Simulation summary

At the HSE06 level, Sn5SiN8 (space group R-3m) (on the lattice of Sn5GeN8) shows a computed smallest direct gap of 1.382 eV. According to HSE06, Be2 F5 Rb1 (space group C2) has a computed smallest direct gap of 9.318 eV. According to r²SCAN+rVV10, In1 La1 Se2 Te1 Zn1 (space group Pm) has a computed smallest direct gap of 1.131 eV. At the HSE06 level, Ba3 O1 S4 Si1 (space group R3m) shows a computed smallest direct gap of 3.919 eV. According to TPSS, Be2 Cd1 Hg1 S4 (space group I-42m) has a computed smallest direct gap of 1.781 eV. At the SCAN level, rock-salt scandium nitride (space group Fm-3m) shows a computed smallest direct gap of 1.290 eV. When it is measured, the smallest direct gap is 2.1 eV (rock-salt). At the M06-SX level, Cd1 O4 Zn3 (space group R-3m) shows a computed smallest direct gap of 2.253 eV. As measured, Cd1 O4 Zn3 (alloy, P63mc) has a band gap of 2.46 eV (film, near-band-edge luminescence). According to DD-r²SCANH, wurtzite-kesterite copper zinc silicon sulfide (under biaxial strain of +1.2% in the (100) plane) has a computed smallest direct gap of 3.211 eV. In the lab, unstrained Cu2ZnSiS4 (wurtz-stannite, Pmn21) shows a smallest direct gap of 3.39 eV (single crystal, E perpendicular to c, extrapolated to 0 K, piezoreflectance). According to DD-r²SCANH, CH<sub>6</sub>N<sub>4</sub>O<sub>4</sub> (space group P2<sub>1</sub>/c) (at a pressure of 8 GPa) (remark: doubtful: the step to a band edge, which was taken from another method's bands, may not hold here) has a computed smallest direct gap of 4.683 eV. According to HISS, a (010)-oriented surface of Al1 As2 Ga2 N1 (space group Cm) (film thickness 3.7 Å) has a computed smallest direct gap of 3.440 eV. At the HSE06 level, Ba3 F3 N1 (space group Pm-3m) shows a computed smallest direct gap of 1.552 eV. At the LC-ωPBE level, Al1 Lu1 N4 O2 Ta2 (space group Fmm2) shows a computed smallest direct gap of 5.101 eV and a median photon energy of the optical transitions of 11.15 eV.